{"compound": "Na2Ga2GeS6", "space_group": "Fdd2, No. 43", "method": "r²SCAN+D3", "formation energy [eV per atom]": -0.97}
{"compound": "Rb2TlI3", "space_group": "Immm", "system": "+1.5% biaxial strain in the (001) plane", "method": "DFT (PBEsol)", "volume [Å³ per atom]": 46.6}
{"compound": "La3Ir2", "space_group": "R-3, No. 148", "system": "neutral vacancy on the lanthanum sublattice, lattice site 3a (0 0 0), μ_La at the La-rich limit", "method": "DFT (r2SCAN)", "unrelaxed formation energy [eV]": 2.31}
{"compound": "Li2Mg6Al", "space_group": "C2/m", "system": "(001) surface", "method": "DFT (r2SCAN)", "surface energy [J/m²]": 0.72}
{"compound": "Bi2SSe2", "space_group": "R-3m", "method": "rVV10", "lowest optical phonon at the zone centre (negative if imaginary) [cm⁻¹]": 38.40}
{"compound": "Sr3Zn3In", "space_group": "C2/m", "method": "DFT (r2SCAN)", "field gradient Vzz (In) [×10²¹ V/m²]": 7.62, "field gradient's asymmetry (In)": 0.09, "quadrupole coupling size (In) [MHz]": 142, "highest NQR line (In) [MHz]": 23.7}
{"compound": "MgMoPt2", "space_group": "P4/mmm, No. 123", "method": "DFT (r2SCAN)", "states at the Fermi level per eV per atom of its element (Mo 4d)": 1.07, "states at the Fermi level per eV per atom of its element (Pt 5d)": 0.30}
{"compound": "phenakite (Be2SiO4)", "method": "vdW-DF-cx", "isotropic shear modulus [GPa]": 93.8, "isotropic Young's modulus [GPa]": 239, "isotropic Poisson's ratio": 0.272, "elastic constant C11 [GPa]": 304, "elastic constant C12 [GPa]": 130, "elastic constant C13 [GPa]": 82.9, "experiment": "shear modulus 98.9 GPa (phenacite, single crystal, 298 K, isotropic average), C11 341.9 GPa, C12 148 GPa, C13 136 GPa"}
{"compound": "CuZnIn", "space_group": "F-43m, No. 216", "system": "fixed PtZnIn cell", "method": "hybrid DFT (HSE06)", "calculated band gap [eV]": 0.00}
{"compound": "amorphous B13Co62Mo5Zr20", "method": "DFT (r2SCAN)", "remark": "a learned potential made the glass", "density [g/cm³]": 8.035, "formation energy [eV/atom]": -0.066}
{"compound": "Al5Bi2AsSb2", "space_group": "R3m, No. 160", "method": "DFT (PBEsol)", "lowest optical phonon at the zone centre (negative if imaginary) [cm⁻¹]": 28.23}
{"compound": "BaGeO3/KNbO3 on KNbO3(001)", "method": "a dielectric-dependent hybrid + spin-orbit coupling", "remark": "this method failed a lab check: barrier for electrons", "electron barrier from the first layer into the second [eV]": 1.043}
{"compound": "C14H6Cl2CuN2O8", "space_group": "P-1", "method": "r²SCAN+rVV10", "elastic constant (C44) [GPa]": 2.2, "elastic constant (C55) [GPa]": 3.8, "elastic constant (C66) [GPa]": 10.9, "elastic constant (C14) [GPa]": 1.2, "elastic constant (C15) [GPa]": 1.5, "elastic constant (C16) [GPa]": -1.6}
{"compound": "Ag2GeF8", "space_group": "C2/m, No. 12", "method": "r²SCAN+rVV10", "Curie Weiss temperature [K]": -40}
{"compound": "C2H16N2Na4O16P4Zn", "space_group": "P-1", "method": "r²SCAN+rVV10", "electrons per atom (filled shells, Zn 3d)": 10, "band centre from the valence band top (filled shells, Zn 3d) [eV]": -3.62, "electrons per atom (filled shells, C 2p)": 3.2, "band centre from the valence band top (filled shells, C 2p) [eV]": -4.46, "electrons per atom (filled shells, P 3p)": 1.2, "band centre from the valence band top (filled shells, P 3p) [eV]": -4.58}
{"compound": "CdS", "space_group": "P6_3mc, No. 186", "method": "DFT (r2SCAN)", "band gap's slope at 300 K (by thermal expansion) [meV/K]": -0.03, "band gap's zero point shift (by thermal expansion) [meV]": -10, "band gap's shift at 300 K (by thermal expansion) [meV]": -14}